Calculated properties

Q: What does HSE06 give for AlNaSe2 (C2/c) ((001)-plane biaxial strain: -1.6%) (remark: without LO-TO splitting)?
A: The highest phonon wavenumber at q = 0 (without LO–TO splitting) is 427 cm^-1.

Q: What does r²SCAN give for CNa2S3 (C2/c) (remark: without LO-TO splitting)?
A: The highest phonon wavenumber at q = 0 (without LO–TO splitting) is 914 cm^-1.

Q: What does BEEF-vdW give for CoMo (P4/mmm) ((001)-plane biaxial strain: -1%) (remark: without LO-TO splitting)?
A: The highest phonon wavenumber at q = 0 (without LO–TO splitting) is 236 cm^-1.

Q: What does r²SCAN give for Li2Ti3O7 (P21/m) (remark: without LO-TO splitting)?
A: The highest phonon wavenumber at q = 0 (without LO–TO splitting) is 908 cm^-1.

Q: What does GGA-PBEsol give for NTi6 (P-31m) ((0001)-plane biaxial strain: +0.5%) (remark: without LO-TO splitting)?
A: The highest phonon wavenumber at q = 0 (without LO–TO splitting) is 573 cm^-1.

Task: estimate the HSE06 result for CF20In5N2O4Ta5 (Cm) (remark: without LO-TO splitting).
Answer: highest phonon wavenumber at q = 0 (without LO–TO splitting) 2217 cm^-1

Task: estimate the EAM (force field) result for Fe7Ni3 (C2/m) (remark: without LO-TO splitting).
Answer: highest phonon wavenumber at q = 0 (without LO–TO splitting) 428 cm^-1

Task: estimate the HSE06 result for Te (P3121) (remark: without LO-TO splitting).
Answer: highest phonon wavenumber at q = 0 (without LO–TO splitting) 157 cm^-1
Experiment gives Te (P3121) a highest zone-centre phonon of 142 cm⁻¹ (Raman).

Q: What does r2SCAN+U+rVV10 give for Cl6FeK3Na (C2/c) (remark: without LO-TO splitting)?
A: The highest phonon wavenumber at q = 0 (without LO–TO splitting) is 245 cm^-1.

Task: estimate the r2SCAN+D3(BJ)-ATM result for zinc-blende SZn (strained +2.25% in shear between [110] and [001]) (remark: without LO-TO splitting).
Answer: highest phonon wavenumber at q = 0 (without LO–TO splitting) 281 cm^-1
Measurements on unstrained SZn (F-43m) find a highest zone-centre phonon of 277.5 cm⁻¹ (16 K, Raman scattering).

Q: What does r2SCAN+U give for CaNiO6Te (P312) (remark: without LO-TO splitting)?
A: The highest phonon wavenumber at q = 0 (without LO–TO splitting) is 707 cm^-1.

Q: What does EAM (force field) give for Al5Pd2Zr (I4/mmm) (remark: doubtful: it relaxed to a cell whose proportions differ from the given one's by over 8%; without LO-TO splitting)?
A: The highest phonon wavenumber at q = 0 (without LO–TO splitting) is 282 cm^-1.